Computed values

With PET-OMAD, anharmonic (SCPH), at 300 K, on a structure that the potential relaxed and DFT didn't, we obtain for CdF4Na4O [P4/mmm, #123] (temperature: 300) a MLIP-based SCPH volume V at T = 300 K of 12.96 Å^3/atom and a SCPH vibrational entropy S_vib at 300 K (MLIP) of 265 J/(mol K).

With PET-OMAD, anharmonic (SCPH), at 300 K, on a structure that the potential relaxed and DFT didn't, we obtain for Hf3NiO [Cmcm, #63] (temperature: 300) a MLIP-based SCPH volume V at T = 300 K of 15.29 Å^3/atom and a SCPH vibrational entropy S_vib at 300 K (MLIP) of 166.0 J/(mol K).

Calculations on cubic barium zirconate (BaZrO3) [Pm-3m, #221] (temperature: 300) with PET-MAD, anharmonic (SCPH), at 300 K, on a structure that the potential relaxed and DFT didn't yield a MLIP-based SCPH volume V at T = 300 K of 14.97 Å^3/atom and a SCPH vibrational entropy S_vib at 300 K (MLIP) of 124.5 J/(mol K). In the lab, BaZrO3 (Pm-3m) shows a volume of 14.73 Å³/atom (diffraction) and a standard entropy of 124.7 J/(mol K) (cubic, 298 K).